DFT results

compound  symmetry  theory  result  measured
BGeTa2  P6_3/mmc, no. 194  r2SCAN meta-GGA  energy above the ground-state hull 69 meV per atom; cohesive energy 7.05 eV per atom; density of states at the Fermi energy 0.43 per eV per atom; unrenormalized Sommerfeld coefficient γ0 4.00 mJ/(mol K²); D_calc 12.6 g cm⁻³; formation energy E_f calculated with spin–orbit coupling (SOC) -0.554 eV per atom  -
Pd2TiZn  I4/mmm, no. 139  r2SCAN meta-GGA  energy above the ground-state hull 0.0 meV per atom; cohesive energy 4.22 eV per atom; density of states at the Fermi energy 0.32 per eV per atom; unrenormalized Sommerfeld coefficient γ0 3.00 mJ/(mol K²); D_calc 9.32 g cm⁻³  -
Ni9Si2Ti  P4/mmm, no. 123  r2SCAN meta-GGA  energy above the ground-state hull 6 meV per atom; cohesive energy 5.10 eV per atom; density of states at the Fermi energy 0.40 per eV per atom; unrenormalized Sommerfeld coefficient γ0 11.4 mJ/(mol K²); D_calc 8.16 g cm⁻³  -
Ca2RhSi3  Fmmm, no. 69  r2SCAN meta-GGA  energy above the ground-state hull 77 meV per atom; cohesive energy 4.61 eV per atom; density of states at the Fermi energy 0.52 per eV per atom; unrenormalized Sommerfeld coefficient γ0 7.44 mJ/(mol K²); D_calc 3.57 g cm⁻³  -
La2RuZn2  C2/m, no. 12  r2SCAN meta-GGA  energy above the ground-state hull 48 meV per atom; cohesive energy 3.77 eV per atom; density of states at the Fermi energy 0.68 per eV per atom; unrenormalized Sommerfeld coefficient γ0 7.95 mJ/(mol K²); D_calc 6.97 g cm⁻³  -
C2SSiTi4  P-6m2, no. 187  r2SCAN meta-GGA  energy above the ground-state hull 33 meV per atom; cohesive energy 6.33 eV per atom; density of states at the Fermi energy 0.36 per eV per atom; unrenormalized Sommerfeld coefficient γ0 6.80 mJ/(mol K²); D_calc 4.51 g cm⁻³  -
BLa2Pt5  I4mm, no. 107  r2SCAN meta-GGA  energy above the ground-state hull 72 meV per atom; cohesive energy 6.29 eV per atom; density of states at the Fermi energy 0.23 per eV per atom; unrenormalized Sommerfeld coefficient γ0 4.32 mJ/(mol K²); D_calc 13.29 g cm⁻³; formation energy E_f calculated with spin–orbit coupling (SOC) -0.935 eV per atom  -
Ce3Ni6Si2  Im-3m, no. 229  r2SCAN meta-GGA  energy above the ground-state hull 26 meV per atom; cohesive energy 5.02 eV per atom; density of states at the Fermi energy 0.94 per eV per atom; unrenormalized Sommerfeld coefficient γ0 24.3 mJ/(mol K²); D_calc 8.16 g cm⁻³  -
AuCa2Ga  P2_1/m, no. 11  r2SCAN meta-GGA  energy above the ground-state hull 43 meV per atom; cohesive energy 3.26 eV per atom; density of states at the Fermi energy 0.69 per eV per atom; unrenormalized Sommerfeld coefficient γ0 6.48 mJ/(mol K²); D_calc 5.55 g cm⁻³; formation energy E_f calculated with spin–orbit coupling (SOC) -0.663 eV per atom  -
Ba2Zn3In2  C2/m  r2SCAN meta-GGA  energy above the ground-state hull 92 meV per atom; cohesive energy 2.24 eV per atom; density of states at the Fermi energy 0.74 per eV per atom; unrenormalized Sommerfeld coefficient γ0 12.11 mJ/(mol K²); D_calc 5.59 g cm⁻³  -
LaSc2Y  Amm2, no. 38  r2SCAN meta-GGA  energy above the ground-state hull 71 meV per atom; cohesive energy 3.96 eV per atom; density of states at the Fermi energy 1.01 per eV per atom; unrenormalized Sommerfeld coefficient γ0 9.48 mJ/(mol K²); D_calc 4.32 g cm⁻³  -
WFePt2  Pmmm  r2SCAN meta-GGA  energy above the ground-state hull 60 meV per atom; cohesive energy 6.24 eV per atom; density of states at the Fermi energy 0.54 per eV per atom; unrenormalized Sommerfeld coefficient γ0 5.08 mJ/(mol K²); D_calc 17.93 g cm⁻³; formation energy E_f calculated with spin–orbit coupling (SOC) -0.227 eV per atom  -
BaRh2GaGe  I4mm  r2SCAN meta-GGA  energy above the ground-state hull 10 meV per atom; cohesive energy 4.70 eV per atom; density of states at the Fermi energy 0.34 per eV per atom; unrenormalized Sommerfeld coefficient γ0 4.05 mJ/(mol K²); D_calc 7.63 g cm⁻³  -
As3La8STe4  R-3m, no. 166  r²SCAN+rVV10  energy above the ground-state hull 4 meV per atom; cohesive energy 5.47 eV per atom; density of states at the Fermi energy 0.40 per eV per atom; unrenormalized Sommerfeld coefficient γ0 15.2 mJ/(mol K²); D_calc 6.29 g cm⁻³; formation energy E_f calculated with spin–orbit coupling (SOC) -1.963 eV per atom  -
AuRbTe3Y  Cmcm, no. 63  r²SCAN+rVV10  energy above the ground-state hull 65 meV per atom; cohesive energy 3.82 eV per atom; density of states at the Fermi energy 0.47 per eV per atom; unrenormalized Sommerfeld coefficient γ0 6.60 mJ/(mol K²); D_calc 6.32 g cm⁻³; formation energy E_f calculated with spin–orbit coupling (SOC) -1.071 eV per atom  -
NiZn2Zr6  P-62m, no. 189  r2SCAN meta-GGA  energy above the ground-state hull 21 meV per atom; cohesive energy 4.86 eV per atom; density of states at the Fermi energy 0.92 per eV per atom; unrenormalized Sommerfeld coefficient γ0 19.53 mJ/(mol K²); D_calc 6.87 g cm⁻³  -
Eu4PdPt3  Pmm2  r2SCAN meta-GGA  energy above the ground-state hull 1 meV per atom; cohesive energy 4.70 eV per atom; density of states at the Fermi energy 1.21 per eV per atom; unrenormalized Sommerfeld coefficient γ0 22.80 mJ/(mol K²); D_calc 11.08 g cm⁻³; formation energy E_f calculated with spin–orbit coupling (SOC) -0.941 eV per atom  -
Zn3Zr5  Cmmm, no. 65  r2SCAN meta-GGA  energy above the ground-state hull 89 meV per atom; cohesive energy 4.26 eV per atom; density of states at the Fermi energy 0.74 per eV per atom; unrenormalized Sommerfeld coefficient γ0 13.92 mJ/(mol K²); D_calc 6.89 g cm⁻³  -
Ca3InNSb2  Immm, no. 71  r²SCAN+rVV10  energy above the ground-state hull 36 meV per atom; cohesive energy 3.80 eV per atom; density of states at the Fermi energy 0.07 per eV per atom; unrenormalized Sommerfeld coefficient γ0 1.19 mJ/(mol K²); D_calc 4.77 g cm⁻³; formation energy E_f calculated with spin–orbit coupling (SOC) -0.987 eV per atom  -
La3Ni2Si7  Cmmm, no. 65  r2SCAN meta-GGA  energy above the ground-state hull 136 meV per atom; cohesive energy 5.08 eV per atom; density of states at the Fermi energy 0.31 per eV per atom; unrenormalized Sommerfeld coefficient γ0 8.9 mJ/(mol K²); D_calc 5.43 g cm⁻³  -
Bi2Ge3S6  R3m, no. 160  r²SCAN+rVV10  energy above the ground-state hull 130 meV per atom; cohesive energy 3.49 eV per atom; density of states at the Fermi energy 0.16 per eV per atom; unrenormalized Sommerfeld coefficient γ0 4.3 mJ/(mol K²); D_calc 5.45 g cm⁻³; formation energy E_f calculated with spin–orbit coupling (SOC) -0.195 eV per atom  -
C2GaSbSc4  P-6m2, no. 187  r2SCAN meta-GGA  energy above the ground-state hull 33 meV per atom; cohesive energy 5.35 eV per atom; density of states at the Fermi energy 0.21 per eV per atom; unrenormalized Sommerfeld coefficient γ0 4.00 mJ/(mol K²); D_calc 4.66 g cm⁻³; formation energy E_f calculated with spin–orbit coupling (SOC) -0.755 eV per atom  -
Al7Ga12Zn  R-3, no. 148  r2SCAN meta-GGA  energy above the ground-state hull 123 meV per atom; cohesive energy 2.91 eV per atom; density of states at the Fermi energy 0.36 per eV per atom; unrenormalized Sommerfeld coefficient γ0 17.0 mJ/(mol K²); D_calc 5.10 g cm⁻³  -
GeLi3Pd4  I4/mmm, no. 139  r2SCAN meta-GGA  energy above the ground-state hull 0.0 meV per atom; cohesive energy 3.67 eV per atom; density of states at the Fermi energy 0.28 per eV per atom; unrenormalized Sommerfeld coefficient γ0 5.36 mJ/(mol K²); D_calc 8.18 g cm⁻³  -
Al2NbPt3  P4/mmm, no. 123  r2SCAN meta-GGA  energy above the ground-state hull 70 meV per atom; cohesive energy 6.02 eV per atom; density of states at the Fermi energy 0.46 per eV per atom; unrenormalized Sommerfeld coefficient γ0 6.48 mJ/(mol K²); D_calc 13.58 g cm⁻³; formation energy E_f calculated with spin–orbit coupling (SOC) -0.884 eV per atom  -
Bi2Ca8Ir  C2/m, no. 12  r2SCAN meta-GGA  energy above the ground-state hull 101 meV per atom; cohesive energy 3.11 eV per atom; density of states at the Fermi energy 0.38 per eV per atom; unrenormalized Sommerfeld coefficient γ0 9.8 mJ/(mol K²); D_calc 4.37 g cm⁻³; formation energy E_f calculated with spin–orbit coupling (SOC) -0.512 eV per atom  -
Ag5BiSc6  Immm, no. 71  r2SCAN meta-GGA  energy above the ground-state hull 49 meV per atom; cohesive energy 3.72 eV per atom; density of states at the Fermi energy 0.77 per eV per atom; unrenormalized Sommerfeld coefficient γ0 21.8 mJ/(mol K²); D_calc 6.78 g cm⁻³; formation energy E_f calculated with spin–orbit coupling (SOC) -0.317 eV per atom  -
ThCr2Si2-type SrCo2P2  I4/mmm  r2SCAN meta-GGA  energy above the ground-state hull 0.0 meV per atom; cohesive energy 4.45 eV per atom; density of states at the Fermi energy 0.47 per eV per atom; unrenormalized Sommerfeld coefficient γ0 5.60 mJ/(mol K²); D_calc 5.39 g cm⁻³  Sommerfeld coefficient = 40 mJ/(mol K²) (roughly, from the specific heat)
La2Ni3P  Fmmm, no. 69  r2SCAN meta-GGA  energy above the ground-state hull 76 meV per atom; cohesive energy 4.91 eV per atom; density of states at the Fermi energy 0.59 per eV per atom; unrenormalized Sommerfeld coefficient γ0 8.28 mJ/(mol K²); D_calc 7.00 g cm⁻³  -
Al2Cu5Te7  C2, no. 5  r²SCAN+rVV10  energy above the ground-state hull 10 meV per atom; cohesive energy 3.51 eV per atom; density of states at the Fermi energy 0.52 per eV per atom; unrenormalized Sommerfeld coefficient γ0 17.4 mJ/(mol K²); D_calc 5.78 g cm⁻³; formation energy E_f calculated with spin–orbit coupling (SOC) -0.243 eV per atom  -
CGe3V5  P6_3/mcm, no. 193  r2SCAN meta-GGA  energy above the ground-state hull 21 meV per atom; cohesive energy 5.20 eV per atom; density of states at the Fermi energy 0.60 per eV per atom; unrenormalized Sommerfeld coefficient γ0 12.69 mJ/(mol K²); D_calc 7.04 g cm⁻³  -
CeMg5Ru2  P42/ncm  r2SCAN meta-GGA  energy above the ground-state hull 0.0 meV per atom; cohesive energy 3.40 eV per atom; density of states at the Fermi energy 0.35 per eV per atom; unrenormalized Sommerfeld coefficient γ0 6.56 mJ/(mol K²); D_calc 4.62 g cm⁻³  -